Simulation summary

Si on Sb's site in SbO(AsO4) (P212121) was studied in r2SCAN with HSE06 band edges, where its zero-phonon line for electron capture in charge state 0 equals 2.17 eV, its relaxation energy E_rel (electron capture, initial charge 0) equals 1.21 eV, its average phonon energy ⟨ħω⟩ for electron trapping at a defect of charge 0 equals 70 meV, its Huang–Rhys factor (lower bound) for electron capture in the 0 charge state equals 17.3, its classical electron capture barrier ΔEb (initial charge 0) equals 0.19 eV and its Eem (radiative e⁻ capture, initial charge 0) equals 0.96 eV.

the (100) La5Au2 surface (#15) (La-terminated, with Au beneath) was studied in DFT (r2SCAN), where its surface energy equals 0.86 J m-2.

Within DFT (r2SCAN), a random alloy of Ga1.5Rh0.5O3 (R-3c) is found to have a ΔHf of -1.76 eV atom⁻¹.

Within hybrid DFT (HSE06), Be2GeSiAs4 (#82) is found to have a calculated Eg (direct) of 1.72 eV and a calculated band gap with SOC of 1.16 eV.

In the lab, unstrained TiPt8 (I4/mmm) shows a volume of 14.96 Å³/atom (diffraction). Within PET-OMat-S (machine-learned potential), TiPt8 (#139) (+1% uniaxial strain along [001]) is found to have a cell volume per atom of 15.5 Å³/atom.

HfZrRu2Sb2 (#115) was studied in hybrid DFT (HSE06), where its ΔHf equals -0.71 eV atom⁻¹.

Within DFT (r2SCAN), the (20-21) ZrV6P4 surface (#187) (P-terminated, with 2 P beneath) is found to have an electron work function of 4.44 eV.

Within DFT (r2SCAN), La2ScIn (#139) is found to have a zz component of the La electric-field-gradient tensor in its principal axis system of -12.8 ×10²¹ V/m², a La quadrupolar asymmetry parameter ηQ of 0.00, a magnitude of e²qQ/h at the La site of 63.9 MHz, a La NQR frequency ν_NQR (highest line) of 13.7 MHz, a zz component of the Sc electric-field-gradient tensor in its principal axis system of -0.91 ×10²¹ V/m² and a Sc quadrupolar asymmetry parameter ηQ of 0.00.

the (001) MnAl2 surface (#63) (MnAl2-terminated, with MnAl2 beneath) was studied in DFT (r2SCAN), where its surface energy equals 1.66 J m-2.

Within DFT (r2SCAN), ScNi2Zn2 (#12) is found to have an interband contribution to ε2 at 0.5 eV of 58, an interband contribution to ε2 at 0.75 eV of 42, an interband contribution to ε2 at 1 eV of 33, an interband contribution to ε2 at 1.25 eV of 31, an interband contribution to ε2 at 1.5 eV of 24 and an interband contribution to ε2 at 2 eV of 18.

Within DFT (r2SCAN), LaZn11Ge (#12) is found to have a La 5d projected DOS at the Fermi level (states/eV per La atom) of 0.63, a La 4f projected DOS at the Fermi level (states/eV per La atom) of 0.14, a Zn 3d projected DOS at the Fermi level (states/eV per Zn atom) of 0.008, a Ge 4s projected DOS at the Fermi level (states/eV per Ge atom) of 0.058 and a Ge 4p projected DOS at the Fermi level (states/eV per Ge atom) of 0.29.

AuPSe4 (P-1) was studied in r2SCAN+rVV10, where its electron effective mass m* equals 0.91 m_0.

Within r2SCAN+rVV10, Ba3GaSe4Cl (Pnma) is found to have an E_hull of 0.0 meV atom⁻¹, an atomisation energy per atom of 4.51 eV atom⁻¹ and a D_calc of 5.06 g/cm³.

Within HSE06+SOC, holes in Li2BaSi (Pmmn) is found to have a Seebeck coefficient at 900 K and a carrier concentration of 1e+18 cm⁻³ of 16 uV/K, a Seebeck coefficient at 900 K and a carrier concentration of 1e+19 cm⁻³ of 19 uV/K, a Seebeck coefficient at 900 K and a carrier concentration of 1e+20 cm⁻³ of 51 uV/K and a Seebeck coefficient at 900 K and a carrier concentration of 1e+21 cm⁻³ of 48 uV/K.

Within r2SCAN+rVV10, CaAs (#189) is found to have a shear modulus G of 33 GPa and a Young's modulus of elasticity of 82 GPa.

Cu2Ag5 (I4/mmm) was studied in DFT (r2SCAN), where its shortest Cu–Ag distance equals 2.69 Å and its Ag–Ag nearest-neighbor distance equals 2.85 Å.

the (001) Sr23BeHf4O32 surface (#65) was studied in DFT (r2SCAN) (remark: perhaps lowered by a distortion), where its surface energy equals 0.58 J m-2.

In experiments on PtSe2 (P-3m1), the volume is 20.18 Å³/atom (diffraction). PtSe2 (#164) was studied in hybrid DFT (HSE06) (remark: it relaxed far from the starting structure), where its cell volume per atom equals 25.9 Å³/atom.

Within hybrid DFT (HSE06), KTlSn (#12) is found to have a calculated energy band gap of 0.00 eV.

Sr3Mo2N6 (#44) was studied in DFT (r2SCAN), where its mean phonon frequency ⟨ω⟩ for Sr atoms equals 135 cm-1, its mean phonon frequency ⟨ω⟩ for Mo atoms equals 268 cm-1 and its mean phonon frequency ⟨ω⟩ for N atoms equals 471 cm-1.

Ag3AsS4 (#31) (at 1.5 GPa) was studied in hybrid DFT (HSE06), where its d_max from As to its first coordination shell equals 2.181 Å and its volumetric change equals -2.891 %.

Within hybrid DFT (HSE06), K3TlSc2S6 (C2/m) is found to have a net magnetic moment μ of 0.00 μ_B/atom.

FrCoPO4 (#33) was studied in r2SCAN+U, where its average cobalt spin moment with its induced spin polarisation included equals 3 μ_B.

Li2SnSiS4 (#121) was studied in r2SCAN+rVV10, where its net magnetic moment μ equals 0.00 μ_B/atom.

8H-ZnS was studied in a hybrid's calculation of manganese's light (HSE06 ΔSCF on r2SCAN+U's structure, scaled to measurement), where its Mn²⁺ emission energy equals 2.12 eV.

SrCaGa2N2 (#99) (at 600 K) was studied in DFT (r2SCAN), where its median phonon mean free path for heat conduction equals 2.5 nm, its median velocity of the phonons responsible for heat conduction equals 2.4 km s⁻¹ and its median relaxation time of heat-carrying phonons equals 1.3 ps.

In the lab, unstrained Ge0.8Si0.2 (diamond, random alloy, Fd-3m) shows a band gap of 0.85 eV (300 K). Within hybrid DFT (HSE06), SiGe4 (#166) (+2% biaxial strain in the (11-20) plane, other dimensions held) is found to have a calculated energy band gap of 0.74 eV.

N on P's site in CaIn2P2 (P63/mmc) (in the growth that favours it most) was studied in r2SCAN with HSE06 band edges, where its charge-state 0 formation energy (EF at the VB maximum) equals 1.40 eV, its charge-state -1 formation energy (EF at the VB maximum) equals 2.40 eV and its charge-state -2 formation energy (EF at the VB maximum) equals 3.50 eV.

Within DFT (r2SCAN), Zr8CuAl2 (P4/mmm) is found to have an ωp of 2.64 eV, an RMS Fermi velocity of 2.87 ×10⁵ m/s, a figure of merit ρ0λ of 21.5 ×10⁻¹⁶ Ω m², a minimum plasma frequency of 2.16 eV, a maximum Drude plasma frequency of 2.85 eV and a ρ × λ (best axis) of 18.6 ×10⁻¹⁶ Ω m².

The (110) surface of RhPt (I41/amd) (8.2 Å film) was studied in rev-vdW-DF2, where its electron work function equals 5.28 eV.

Sc3CrO6 (#148) (at 300 K) was studied in r2SCAN+U, where its frequency ω at which the normalized cumulative κL of 100 nm grains reaches 50% equals 130 cm-1 and its frequency ω at which the normalized cumulative κL of 100 nm grains reaches 90% equals 278 cm-1.

the (10-10) Ru5Ir surface (#189) (16.2 Å film) was studied in hybrid DFT (HSE06), where its calculated energy band gap equals 0.00 eV.